First-principles data

Within hybrid DFT (HSE06), C on O's site next to La on Hf's site in monoclinic HfO2 (P21/c) (remark: shallow levels aren't counted) is found to have a lowest stable charge of -3 e.

K2In3Br8 (C2/m) was studied in r2SCAN+rVV10, where its nearest neighbours (In–Br) equals 2.64 Å and its nearest neighbours (K–Br) equals 3.17 Å.

Within HISS, Co3Ni (Pm-3m) (at 6 GPa) is found to have a lowest optical phonon at the zone centre (negative if imaginary) of 205.5 cm⁻¹.

Within hybrid DFT (HSE06), the F self-interstitial in lithium tetrafluoroaurate (C2/c) is found to have a transition level above valence band (+1/0) of 0.82 eV, a transition level below conduction band (+1/0) of 3.52 eV, a transition level above valence band (0/-1) of 2.19 eV and a transition level below conduction band (0/-1) of 2.15 eV.

Within DFT (r2SCAN), Ni3Si4 (C2/m) is found to have a shear modulus of 82.1 GPa, a Young's modulus of 213 GPa, a Poisson ratio of 0.30, a density of 5.48 g/cm³, a hydrostatic bulk modulus of 171 GPa and a universal anisotropy index of 0.36.

As measured, MgGeO3 (C2/c) at ambient pressure has a volume of 10.88 Å³/atom (293 K, diffraction). magnesium metagermanate (P21/m) (at 1 GPa) was studied in HSE06+D3, where its volume equals 12 Å³/atom.

Within r2SCAN+U, NiVO3 (P-1) (evaluated at temperature T = 600 K) is found to have a lattice thermal conductivity of 5.8 W/(m K), an isotopically pure lattice thermal conductivity of 5.9 W/(m K), a lattice thermal conductivity in 100 nm grains of 4.5 W/(m K), a lattice thermal diffusivity of 1.5 mm²/s, an isochoric heat capacity of 3.89 MJ/(m³ K) and a heat capacity weighted anharmonic linewidth percent of frequency of 4.2.

Within r2SCAN+rVV10, LaNi2(111) [Fd-3m] on a Cu(111) [Fm-3m] substrate, coincidence cell 4 is found to have a shortest distance across of 2.36 Å and a contact potential of -1.84 eV.

Within r2SCAN+rVV10, C24H32FeN2O10 (P-1) is found to have a hole mass (at 3° from a) of 7.9 m_e.

Within DFT (r2SCAN), La2TaRh3As4 (P-4m2) (remark: metallic, and in good metals electrons carry most of the heat) is found to have a bulk over shear modulus of 3.51, a longitudinal sound speed of 4.50 km/s, a transverse sound speed of 2.05 km/s, a mean sound speed of 2.31 km/s, a Debye temperature of 256 K and a minimum lattice thermal conductivity of 0.67 W/(m K).

Within r2SCAN+rVV10 with HSE06 band edges, interstitial H in WMoS4 (Amm2) (in the growth that favours it most) is found to have a formation energy with Fermi level in mid gap of 2.14 eV.

Within r2SCAN+U, Mn3Fe2Sb(PO4)6 (P1) is found to have an electron mass (at 11° from b) of 0.96 m_e and an electron mass (at 10° from a) of 1.0 m_e.

Within HSE06 + SOC, p-type conduction in AgTeO3 (P21/m) is found to have a Seebeck coefficient at 600 K (doping 1e+18 per cm³) of 737 μV/K, a Seebeck coefficient at 600 K (doping 1e+19 per cm³) of 538 μV/K, a Seebeck coefficient at 600 K (doping 1e+20 per cm³) of 342 μV/K and a Seebeck coefficient at 600 K (doping 1e+21 per cm³) of 156 μV/K.

Within SOGGA, Sr2ZnGa4Ge3 (P-4m2) is found to have a density of states within about 0.4 eV of the Fermi level of 0.309 states/eV per atom.

Within DFT (r2SCAN), ordered SnTe0.5Se0.5 (R-3m) is found to have a volume of 30 Å³/atom.

Fe5Sn7 (I4mm) was studied in MACE-MPA-0 (machine-learned potential), where its lowest optical phonon at the zone centre (negative if imaginary) equals 56.33 cm⁻¹.

ScMg5 (Cmmm) was studied in DFT (r2SCAN), where its electrons per atom (filled shells, Sc 3d) equals 2.3 and its band centre from the Fermi level (filled shells, Sc 3d) equals -0.95 eV.

MgMnGa2O6 (R3) was studied in r2SCAN+U, where its mean Bader basin volume (Mg) equals 4.5 Å³, its mean Bader basin volume (Mn) equals 6.7 Å³, its mean Bader basin volume (Ga) equals 7.2 Å³ and its mean Bader basin volume (O) equals 11.8 Å³.

Cu4TiS4 (I-42m) was studied in DFT (r2SCAN), where its energy above hull equals 0.0 meV/atom, its cohesive energy equals 4.29 eV/atom and its density equals 4.62 g/cm³.

Substitutional W on the Ta site in orthorhombic tantalum(V) nitride (8f site at (0, 0.13, 0.56)) was studied in hybrid DFT (HSE06), where its transition level above valence band (+1/0) equals 2.13 eV and its transition level below conduction band (+1/0) equals 0.10 eV.

Ba3ThZr2O9 (P-3m1) was studied in DFT (r2SCAN), where its calculated band gap equals 4.0 eV.

Within DFT (r2SCAN), SmIrIn (P-62m) is found to have a field gradient Vzz (In) of 3.94 ×10²¹ V/m², a field gradient's asymmetry (In) of 0.46, a quadrupole coupling size (In) of 73.6 MHz and a highest NQR line (In) of 12.1 MHz.

Li on Ca's site in Sr2CaMoO6 (P21/c) (in the growth that favours it most) was studied in r2SCAN with HSE06 band edges, where its formation energy with Fermi level in mid gap equals 0.46 eV.

Within DFT (r2SCAN), sodium alanate (I41/a) is found to have a strongest infrared line of 1720 cm-1, a strongest infrared line's intensity of 1893 km/mol, a total infrared intensity of 7010 km/mol and a highest polar longitudinal frequency of 1795 cm-1.

Within r2SCAN+rVV10, TiN(100) [Fm-3m] on a Li2ZrF6(10-10) [P-31m] substrate is found to have a shortest distance across of 2.28 Å and an interface dipole of 0.370 eV.

ordered InTe0.75Se0.25 (Pmn21) was studied in r2SCAN+rVV10, where its energy above hull equals 150 meV/atom, its cohesive energy equals 2.94 eV/atom, its density equals 5.23 g/cm³ and its formation energy with spin-orbit coupling equals -0.336 eV/atom.

Experimentally, Ba2ZnS3 (Pnma) has a band gap of 3.18 eV (powder, optical absorption spectrum). Within optPBE-vdW, Ba2ZnS3 (Pnma) is found to have a calculated band gap of 2.1 eV.

Within HSE06+D3, ordered In0.5Ga0.5Te (I4/mcm) is found to have a calculated band gap of 0.0 eV.

Within DFT (r2SCAN), a pair made of substitutional S on the C site and a C-on-Si antisite in 4H-silicon carbide (remark: C_Si–S_C can rearrange into a lower defect) is found to have a transition level above valence band (+1/0) of 1.98 eV.

Within r2SCAN+rVV10, scandium(III) telluride (Immm) (evaluated at temperature T = 600 K) is found to have a lattice thermal conductivity of 2.5 W/(m K), an isotopically pure lattice thermal conductivity of 2.5 W/(m K), a lattice thermal conductivity in 100 nm grains of 1.8 W/(m K), a lattice thermal diffusivity of 1.8 mm²/s, an isochoric heat capacity of 1.37 MJ/(m³ K) and a heat capacity weighted anharmonic linewidth percent of frequency of 4.7.

SrCoSi (P4/nmm) was studied in DFT-PBEsol, where its shear modulus equals 30 GPa and its Young's modulus equals 73 GPa.

FeNi3Pd6 (P21/m) was studied in DFT (r2SCAN), where its nearest neighbours (Ni–Pd) equals 2.56 Å and its nearest neighbours (Fe–Pd) equals 2.63 Å.